[PBE] Mn2Co4BeSi (P4/mmm, no. 123): maximum atomic magnetic moment μ_max = 2.48 μ_B, magnetization = 1.10 T, unsigned degree of spin polarisation at EF = 88 %, lowest energy among non-FM spin configurations, referenced to FM = 55 meV per magnetic atom
[r2SCAN+U] ZnCo(SeO3)2 (C2): ρ = 3.80 g/cm3, E_compound − E_competing phases = 46 meV per atom
[PBEsol] HInO2 (Pmn21) (remark: doubtful): directional harmonic mean hole mass ⟨1/mh*⟩⁻¹ = 1.649 m₀
[PBEsol] IrSn (P63/mmc, no. 194), lattice fixed to that of AuSn: average DOS within approximately ±0.2 eV of the Fermi level = 0.886 states/eV per atom, average band velocity magnitude at EF = 3.837 10⁵ m/s, highest spin moment of any atom = 0.030 μ_B, directionally averaged bare plasma frequency = 4.841 eV, bare in-plane plasma frequency ωp,ab = 5.321 eV, c-axis Drude plasma frequency = 3.697 eV
[PBEsol] CaMg4B (P-3m1, no. 164): ρ = 1.95 g/cm3, total DOS at the Fermi energy = 0.41 per eV per atom
[r2SCAN] rock-salt hafnium nitride (Fm-3m, no. 225), pressure: 10 GPa: average DOS within approximately ±0.2 eV of the Fermi level = 0.286 states/eV per atom, average band velocity magnitude at EF = 11.50 10⁵ m/s, directionally averaged bare plasma frequency = 9.585 eV, mean ρ0 × λ over crystal directions = 6.437 10⁻¹⁶ Ω m²; vs experiment: HfN (Fm-3m): plasma energy = 7.3 eV (film, 295 K, Drude-Lorentz fit to published optical spectra)
[r2SCAN+U] Ba2Fe5O10 (P1, no. 1): maximum atomic magnetic moment μ_max = 3.94 μ_B, magnetization = 0.19 T, lowest energy among non-FM spin configurations, referenced to FM = -231 meV per magnetic atom
[revPBE] LaScSi2O7 (C2, no. 5), lattice fixed to that of LaLuSi2O7 (remark: doubtful): directional harmonic mean hole mass ⟨1/mh*⟩⁻¹ = 2.175 m₀
[r2SCANh] NaY2NbO6 (R3): calculated band-gap energy = 4.91 eV
[r2SCAN+rVV10] ZnGaSbTe (Pmn21, no. 31): ρ = 5.63 g/cm3, E_compound − E_competing phases = 24 meV per atom, E_coh = 2.85 eV atom⁻¹
[PBEsol] BeHgS2 (P3m1, no. 156): bulk modulus B = 70 GPa
[r2SCAN+rVV10] Ag2BiTeI3 (Cm, no. 8): calculated direct band gap = 1.61 eV
[optB88-vdW] B1 calcium selenide, uniaxial strain ∥ [001]: +2.25%: cell volume per atom = 26.4 A^3/atom
[SCAN] cubic potassium magnesium chloride: lowest ω_opt(Γ) (< 0 if imaginary) = 48.26 cm^-1
[r2SCAN] CaAl2ThO6 (R32, no. 155): ρ = 6.71 g/cm3, E_compound − E_competing phases = 32 meV per atom, E_coh = 6.78 eV atom⁻¹
[r2SCAN] LiPt2CuH (P4/mmm): ρ = 13.78 g/cm3, E_compound − E_competing phases = 41 meV per atom, E_coh = 4.19 eV atom⁻¹, total DOS at the Fermi energy = 0.29 per eV per atom
[r2SCAN+rVV10] Pb2ZnF6 (Aea2, no. 41): formation energy per atom = -2.61 eV atom⁻¹
[r2SCAN+U] sodium ferrate (Cmcm, no. 63): ρ = 2.94 g/cm3, E_compound − E_competing phases = 127 meV per atom
[AM05] tetragonal rutile tin dioxide, (001) biaxial strain, ε = +3%: directional harmonic mean hole mass ⟨1/mh*⟩⁻¹ = 1.478 m₀, energy difference ΔE with respect to the unstrained lattice = 17.94 meV per atom, mean biaxial stress (tension positive) = 7.518 GPa
[r2SCAN+U+rVV10] V2Br5Cl (Fdd2, no. 43): maximum atomic magnetic moment μ_max = 1.82 μ_B, magnetization = 0.00 T, lowest energy among non-FM spin configurations, referenced to FM = -2 meV per magnetic atom
[r2SCAN+rVV10] HfTi2N3Cl3 (Aea2, no. 41): net spin moment = 0.00 μB/atom
[PET-OMAD, quasi-harmonic to first order, on a structure that the potential relaxed and DFT didn't] θ-TaN (P-6m2): direction-averaged linear CTE at 300 K (MLIP) = 5.6 ×10⁻⁶ K⁻¹, mean linear thermal expansion coefficient from 300 to 1000 K predicted by a machine-learning potential = 6.7 ×10⁻⁶ K⁻¹, a-axis CTE at 300 K (MLIP) = 6.1 ×10⁻⁶ K⁻¹, MLIP-predicted axial thermal expansion coefficient αb at 300 K = 6.1 ×10⁻⁶ K⁻¹; vs experiment: TaN (hcp): linear thermal expansion coefficient = 3.6 10⁻⁶/K; TaN (phase not stated): linear thermal expansion coefficient = 3.6 10⁻⁶/K (294 to 977 K, approximate)
[r2SCAN+U] Mn2FeMoO6 (P1): net spin moment = 0.00 μB/atom
[r2SCAN] GdMgCu2 (Fm-3m): rigidity modulus = 22 GPa, modulus of elasticity in tension = 60 GPa